Computed values

Ca2YPt4Ge3 (P-4m2) | DFT-r2SCAN | formation energy relative to the convex hull: 109 meV per atom | cohesion energy: 5.19 eV atom⁻¹ | N(E_F): 0.45 per eV per atom | bare linear specific-heat coefficient γ_b: 10.5 mJ/(mol K²) | mass density: 9.62 g/cm^3 | ΔH_f (incl. SOC): -0.902 eV atom⁻¹
Pt5PdRh4 (P4/mmm, tetragonal) | DFT-r2SCAN | formation energy relative to the convex hull: 3 meV per atom | cohesion energy: 5.45 eV atom⁻¹ | N(E_F): 1.28 per eV per atom | bare linear specific-heat coefficient γ_b: 30.2 mJ/(mol K²) | mass density: 16.88 g/cm^3 | ΔH_f (incl. SOC): -0.036 eV atom⁻¹
Cr3KSe3 (P63/m, hexagonal) | DFT-r2SCAN | S_vib(50 K): 29.4 J/(mol K) | S_vib(100 K): 88.9 J/(mol K) | S_vib(200 K): 184.1 J/(mol K) | S_vib(298 K): 248.5 J/(mol K) | S_vib(600 K): 366.8 J/(mol K) | S_vib(1000 K): 455.0 J/(mol K)
SnZrHf (P4/nmm, tetragonal) | DFT-r2SCAN | formation energy relative to the convex hull: 47 meV per atom | cohesion energy: 5.56 eV atom⁻¹ | N(E_F): 0.67 per eV per atom | bare linear specific-heat coefficient γ_b: 4.74 mJ/(mol K²) | mass density: 9.46 g/cm^3 | ΔH_f (incl. SOC): -0.454 eV atom⁻¹
InScBa2S5 (Cmc21, orthorhombic) | r2SCAN+rVV10 | heat capacity at constant volume (50 K): 65.7 J/(mol K) | heat capacity at constant volume (100 K): 135.0 J/(mol K) | heat capacity at constant volume (200 K): 191.7 J/(mol K) | heat capacity at constant volume (298 K): 208.8 J/(mol K) | heat capacity at constant volume (600 K): 220.5 J/(mol K) | heat capacity at constant volume (1000 K): 223.2 J/(mol K)
Cu6MgCa12 (Im-3, cubic) | DFT-r2SCAN | formation energy relative to the convex hull: 38 meV per atom | cohesion energy: 2.69 eV atom⁻¹ | N(E_F): 0.68 per eV per atom | bare linear specific-heat coefficient γ_b: 30.6 mJ/(mol K²) | mass density: 2.61 g/cm^3
Y3Ru2In (P4/mmm) | DFT-r2SCAN | formation energy relative to the convex hull: 3 meV per atom | cohesion energy: 5.01 eV atom⁻¹ | N(E_F): 0.51 per eV per atom | bare linear specific-heat coefficient γ_b: 7.20 mJ/(mol K²) | mass density: 7.37 g/cm^3
GaCu3Ti2 (R-3m, rhombohedral) | PBEsol+DMFT | Sommerfeld coefficient γ: 64.02 mJ/(mol K²)
RuCoFe2P2 (Pmc21, orthorhombic) | DFT-r2SCAN | formation energy relative to the convex hull: 18 meV per atom | cohesion energy: 4.94 eV atom⁻¹ | N(E_F): 0.54 per eV per atom | bare linear specific-heat coefficient γ_b: 7.62 mJ/(mol K²) | mass density: 8.18 g/cm^3
V3TiTe8 (R-3m, rhombohedral) | r2SCAN+rVV10 | formation energy relative to the convex hull: 78 meV per atom | cohesion energy: 3.85 eV atom⁻¹ | N(E_F): 0.36 per eV per atom | bare linear specific-heat coefficient γ_b: 10.2 mJ/(mol K²) | mass density: 6.27 g/cm^3 | ΔH_f (incl. SOC): -0.537 eV atom⁻¹
Ba2RuH6 (Fm-3m) | PET-OMAD-S (machine-learned potential) | lowest zone-centre optic mode frequency (negative when imaginary): 97.88 cm^-1 | mean linear expansion coefficient α at room temperature: 16.78 ppm/°C | thermodynamic Grüneisen parameter γ_th at room temperature: 1.361 | heat capacity at constant pressure (300 K): 121.05 J/(mol K) | absolute entropy at 298.15 K: 152.37 J/(mol K)
SnLu3C (Pm-3m, cubic) | r2SCAN+rVV10, harmonic | upper-to-lower edge frequency ratio of the lowest phonon band gap (r2SCAN, 1 if no gap): 2.26 | zero-point vibrational energy (ZPVE) from the r2SCAN meta-GGA: 34.5 meV per atom | phonon entropy at 298 K calculated with r2SCAN: 180.5 J/(mol K)
Pd3Ga7 with Cu substituted for 2 of the 6 Pd atoms and In for 3 of the 14 Ga atoms | DFT-r2SCAN | volume change on formation from the elements: -6.33 % | formation enthalpy: -0.2898 eV/atom | energy above competing phases: 0.0237 eV/atom
PtNiS2 (Pmna, orthorhombic) | PET-MAD, harmonic, at constant volume, on a structure that the potential relaxed and DFT didn't | constant-volume heat capacity C_V at 298 K (MLIP, harmonic approximation): 86.4 J/(mol K)
MgZrZnAl (Pmmm) | DFT-r2SCAN | formation energy relative to the convex hull: 55 meV per atom | cohesion energy: 3.45 eV atom⁻¹ | N(E_F): 0.35 per eV per atom | bare linear specific-heat coefficient γ_b: 3.28 mJ/(mol K²) | mass density: 4.78 g/cm^3
CuAu-type copper indium diselenide (CuInSe2) | DFT-PBEsol | lowest zone-centre optic mode frequency (negative when imaginary): 49.93 cm^-1 | mean linear expansion coefficient α at room temperature: 6.940 ppm/°C | thermodynamic Grüneisen parameter γ_th at room temperature: 0.802 | heat capacity at constant pressure (300 K): 96.00 J/(mol K) | absolute entropy at 298.15 K: 158.40 J/(mol K) [experimental value: CuInSe2 (I-42d): standard entropy = 158.2 J/(mol K) (298.15 K, adiabatic calorimetry); CuInSe2 (chalcopyrite, I-42d): linear thermal expansion coefficient = 6.6 10⁻⁶/K (300 K)]
TiNiAs (Pnma) | DFT-r2SCAN | formation energy relative to the convex hull: 0.0 meV per atom | cohesion energy: 4.89 eV atom⁻¹ | N(E_F): 0.65 per eV per atom | bare linear specific-heat coefficient γ_b: 4.62 mJ/(mol K²) | mass density: 7.38 g/cm^3
CaTl2O2 (R-3m, rhombohedral) | r2SCAN+rVV10 | heat capacity at constant volume (50 K): 41.5 J/(mol K) | heat capacity at constant volume (100 K): 70.5 J/(mol K) | heat capacity at constant volume (200 K): 102.0 J/(mol K) | heat capacity at constant volume (298 K): 113.5 J/(mol K) | heat capacity at constant volume (600 K): 121.5 J/(mol K) | heat capacity at constant volume (1000 K): 123.5 J/(mol K)
Co6MoNb (P4/mmm, tetragonal) | PBEsol+DMFT | Sommerfeld coefficient γ: 56.960 mJ/(mol K²)
NiAu3 (P4/mmm), -3% biaxial strain in the (001) plane | PBEsol+DMFT | Sommerfeld coefficient γ: 8.660 mJ/(mol K²)
Ga2Pd2Hf (Pmmn, orthorhombic) | DFT-r2SCAN | formation energy relative to the convex hull: 103 meV per atom | cohesion energy: 4.66 eV atom⁻¹ | N(E_F): 0.42 per eV per atom | bare linear specific-heat coefficient γ_b: 4.95 mJ/(mol K²) | mass density: 10.85 g/cm^3 | ΔH_f (incl. SOC): -0.607 eV atom⁻¹
Mg5ZnGa4 (P4/mmm) | DFT-r2SCAN | formation energy relative to the convex hull: 63 meV per atom | cohesion energy: 2.24 eV atom⁻¹ | N(E_F): 0.31 per eV per atom | bare linear specific-heat coefficient γ_b: 7.3 mJ/(mol K²) | mass density: 4.21 g/cm^3
Mn2Pd3CuIn2 (R3m) | r2SCAN, harmonic, at constant volume | C_v (r2SCAN, harmonic, T = 298 K): 192.0 J/(mol K)
Ga2Co2LaB (P4/mmm, tetragonal) | PBEsol+DMFT | Sommerfeld coefficient γ: 31.896 mJ/(mol K²)
RhNi3Se8 (P-3m1), sheet, 1 layer | PBEsol+DMFT | Sommerfeld coefficient γ: 6.42 mJ/(mol K²)
ZnAg6F12 (R-3, rhombohedral) | DFT-r2SCAN | heat capacity at constant volume (50 K): 139 J/(mol K) | heat capacity at constant volume (100 K): 279 J/(mol K) | heat capacity at constant volume (200 K): 399 J/(mol K) | heat capacity at constant volume (298 K): 435 J/(mol K) | heat capacity at constant volume (600 K): 464 J/(mol K) | heat capacity at constant volume (1000 K): 469 J/(mol K)
AlMo (Cmmm, orthorhombic) | PBEsol+DMFT | Sommerfeld coefficient γ: 2.942 mJ/(mol K²)
Ag5La6 (Immm, orthorhombic) | DFT-r2SCAN | formation energy relative to the convex hull: 66 meV per atom | cohesion energy: 3.63 eV atom⁻¹ | N(E_F): 1.11 per eV per atom | bare linear specific-heat coefficient γ_b: 28.7 mJ/(mol K²) | mass density: 7.05 g/cm^3
TiGaSbO6 (P21212, orthorhombic) | PET-MAD, harmonic, at constant volume, on a structure that the potential relaxed and DFT didn't | constant-volume heat capacity C_V at 298 K (MLIP, harmonic approximation): 164.7 J/(mol K)
AgCu2Mg (Pmmn, orthorhombic) | DFT-r2SCAN | formation energy relative to the convex hull: 87 meV per atom | cohesion energy: 3.11 eV atom⁻¹ | N(E_F): 0.27 per eV per atom | bare linear specific-heat coefficient γ_b: 2.52 mJ/(mol K²) | mass density: 7.43 g/cm^3
NbTaHf (P3m1, trigonal) | PBEsol+DMFT | Sommerfeld coefficient γ: 9.921 mJ/(mol K²)
LiLaO2 (P21/c) | DFT-r2SCAN | S_vib(50 K): 5.2 J/(mol K) | S_vib(100 K): 20.8 J/(mol K) | S_vib(200 K): 56.4 J/(mol K) | S_vib(298 K): 86.4 J/(mol K) | S_vib(600 K): 148.8 J/(mol K) | S_vib(1000 K): 198.0 J/(mol K)